First-principles data

Crystal & Space group & Case & Functional & Remark & Result & expt. \\
\hline
Ag3PSe4 & Pmn21 & Te substituting for P, 1 in 4 & r2SCAN meta-GGA & - & doped-site bond distance d_avg, averaged over the 4 nearest neighbours 2.644 Å; change in average atomic volume 1.698 % & - \\
CdZnS4C4N4 & #82 & - & r2SCAN meta-GGA & - & principal EFG component Vzz at the C site -3.18 ×10²¹ V/m²; electric field gradient asymmetry η at the carbon nucleus 0.03; principal EFG component Vzz at the N site -2.55 ×10²¹ V/m²; electric field gradient asymmetry η at the nitrogen nucleus 0.64; modulus of the nitrogen nuclear quadrupole coupling e²Qq/h 1.26 MHz; highest N NQR frequency 1.14 MHz & - \\
Al2CaO4 & #14 & at 600 K & r2SCAN meta-GGA & - & cubic anharmonic force as a percentage of the harmonic force at classical thermal displacements 21; percent of heat-carrying phonon scattering due to four-phonon processes 19; coherence contribution to lattice thermal conductivity in percent 57 & - \\
double perovskite MoNiBa2O6 & - & - & PBEsol+U & without LO-TO splitting & maximum zone-center phonon frequency (no LO-TO splitting) 783 cm⁻¹ & - \\
ZrAgScS4 & #74 & - & PET-OMAD-S (machine-learned potential) & - & bulk modulus K 77 GPa & - \\
BGO (Bi4Ge3O12) & - & - & r2SCAN meta-GGA & - & average linear thermal expansion coefficient at 1000 K 8.4 ×10⁻⁶ K⁻¹; average linear thermal expansion coefficient at 1300 K 8.5 ×10⁻⁶ K⁻¹ & - \\
Be12W & #139 & - & r2SCAN meta-GGA & - & real dielectric function ε1(633 nm) -6.2; imaginary relative permittivity (2nk) at 633 nm 15 & - \\
HfCoLi4O6 & #5 & - & r²SCAN+U & - & spacing between the uppermost valence band and the next one of like spin 0.05 eV & - \\
GaBa2GeN & #11 & - & r²SCAN + SOC & - & VB spin splitting 0.00 meV; linear spin-splitting coefficient for holes 0.00 eV Å; spin-orbit-induced spin splitting in the conduction band 0.00 meV; spin-splitting strength α in the conduction band 0.00 eV Å & - \\
V6C3N & #146 & - & vdW-DF-C09 & - & electronic density of states near the Fermi level (within about 0.2 eV) 0.664 states/eV per atom & - \\
C22H34Al2N2 & #2 & - & r²SCAN+rVV10 & - & electron DOS mass mde 8.8 m0; conduction band effective density of states Nc at 300 K 6.5e+20 per cm³; energy separation to the next conduction band 0.15 eV; effective hole mass 17 m0; hole DOS effective mass 12 m0; effective density of states at the valence band edge at 300 K 1e+21 per cm³ & - \\
RhAuO2 & #194 & - & r2SCAN meta-GGA & - & bulk modulus K 189 GPa & - \\
Nb(110) [Im-3m]/LaLuO3(100) [Pnma] stack & - & - & r²SCAN+rVV10 & - & smallest cross-interface atomic separation 2.17 Å; interface dipole 2.60 eV & - \\
BeHgS2 & #122 & Ni-on-Hg substitution & r²SCAN with HSE06 band edges & further charges may be stable & number of unpaired spins in charge state +1 3; number of unpaired spins in charge state 0 2; number of unpaired spins in charge state -1 1 & - \\
YBa3B24 & #123 & - & r2SCAN meta-GGA & metallic, and in good metals electrons carry most of the heat & K/μ 1.27; longitudinal wave speed cL 8.80 km/s; shear sound velocity 5.46 km/s; mean sound speed 6.01 km/s; Debye temperature TD 812 K; κL,min 2.3 W/m·K & - \\
KNaMnSi4O10 & P-1 & - & r²SCAN+U & - & modulus of the sodium nuclear quadrupole coupling e²Qq/h 3.86 MHz; highest Na NQR frequency 2.19 MHz; principal EFG component Vzz at the Mn site 5.84 ×10²¹ V/m²; electric field gradient asymmetry η at the manganese nucleus 0.73; modulus of the manganese nuclear quadrupole coupling e²Qq/h 46.6 MHz; highest Mn NQR frequency 12.9 MHz & - \\
Ba3In2O6 & I4/mmm & - & the RPA on the volume (on r²SCAN's orbitals) & - & RPA equilibrium volume 17.30 Å^3/atom & volume = 17.29 Å³/atom (diffraction) \\
TbAs(100) [Fm-3m]/Ni3Si(110) [Pm-3m] stack, fit 2 & - & - & r²SCAN+rVV10 & - & W_sep 2.70 J/m²; smallest cross-interface atomic separation 2.31 Å; contact potential difference V_CPD -0.528 eV & - \\
Ag2Mo2O7 & P-1 & Er on Ag's site, site 2i at 0.23 0.73 0.54, in equilibrium with the phases into which the crystal would decompose & r²SCAN with HSE06 band edges & further charges may be stable & charge-state +2 formation energy (EF at the VB maximum) -1.80 eV; charge-state +1 formation energy (EF at the VB maximum) 0.35 eV & - \\
O-form P2O5 & - & - & HSE06 hybrid DFT & - & theoretical energy gap 7.6 eV & P2O5 (amorphous): optical gap = 8.6 eV (UV absorption edge) \\
BeS & P42/mnm & +4.5% biaxial strain in the (001) plane, other dimensions held & B3PW91 & - & theoretical minimum direct band gap 5.639 eV & - \\
Sc2Se3 & #70 & - & HSE06 + SOC & - & intrinsic Seebeck coefficient along the a axis at 900 K -133 μV/K; Seebeck tensor component Sbb at 600 K without doping -104 μV/K; Seebeck tensor component Sbb at 900 K without doping -85 μV/K; intrinsic Seebeck coefficient along the c axis at 900 K -40 μV/K & - \\
β-IrTi & #221 & at 8 GPa & HSE06 hybrid DFT & doubtful & ⟨vF⟩ 7.196 10⁵ m/s & - \\
GaPtCa & #198 & - & r2SCAN meta-GGA & - & D_calc 7.25 g/cc; formation energy ΔEcp relative to the most competing phases 97 meV per atom; atomisation energy per atom 4.43 eV per atom; DOS(EF) 0.37 per eV per atom & - \\
diamond cubic Si & - & defect pair of interstitial Ni and Sn on a lattice site & r2SCAN meta-GGA & Sn_Si–Ni_i(0) is lower with its parts further apart & binding energy Eb (Sn_Si× + Ni_i× ⇌ (Sn_Si-Ni_i)×, positive = bound) -0.13 eV & - \\
BiNi2S & #51 & - & r²SCAN+rVV10 & elastically unstable & D_calc 8.48 g/cc & - \\
CuAl2(101) [I4/mcm]/RbF(100) [Fm-3m] stack & - & - & r²SCAN+rVV10 & - & smallest cross-interface atomic separation 1.80 Å; interface dipole 3.68 eV & - \\
PdNa2Cl4 & #130 & - & r2SCAN meta-GGA & - & distance between the nearest palladium and chlorine atoms 2.32 Å; distance between the nearest sodium and chlorine atoms 2.79 Å & - \\
PbZr0.25Hf0.75O3–PbHf0.75Sn0.25O3 heterointerface on a (001) BiScO3 substrate & - & - & a dielectric-dependent hybrid + SOC & - & VBM of PbZr0.25Hf0.75O3 relative to PbHf0.75Sn0.25O3 0.087 eV; theoretical Eg(PbZr0.25Hf0.75O3) 2.939 eV; theoretical Eg(PbHf0.75Sn0.25O3) 3.091 eV & - \\
Fr3Lu(PO4)2 & P-3m1 & interstitial H & r²SCAN with HSE06 band edges & - & (+/-) thermodynamic transition level above the valence band edge 4.35 eV; (+/-) thermodynamic transition level below the conduction band edge 1.73 eV & - \\
Ti2TeS3 & #6 & - & r²SCAN+rVV10 & - & solar absorptance of an opaque sample 59 %; visible transmittance T_vis at a film thickness of 10 nm 42 %; hyperbolic spectral bandwidth Δ(ħω) 0.00 eV; average interband contribution to Im(ε) in the 800–2500 nm range 14 & - \\
beta-CuSCN & #186 & N-on-S antisite & HSE06 hybrid DFT & - & (0/-) thermodynamic transition level above the valence band edge 0.80 eV; (0/-) thermodynamic transition level below the conduction band edge 2.40 eV & - \\